Calculated properties

With DFT-r2SCAN, we obtain for rhombohedral MgHg2Zn2Te5 (R3m) (R3m-ordered, unlike-pair fraction 36%) an atomic volume of 32.3 A^3/atom. With r2SCAN+D3(BJ), we obtain for Mg3Sn2ZnO6 (P4mm) (at 3 GPa) an atomic volume of 14.2 A^3/atom. With DFT-r2SCAN, we obtain for orthorhombic RbNbB2O6 (Pmn21) an atomic volume of 14.1 A^3/atom. In the lab, RbNbB2O6 (Pc) shows a volume of 13.71 Å³/atom (diffraction). With DFT-r2SCAN, we obtain for tetragonal HfZr2Ru5B2 (P4/mbm) an atomic volume of 14.0 A^3/atom.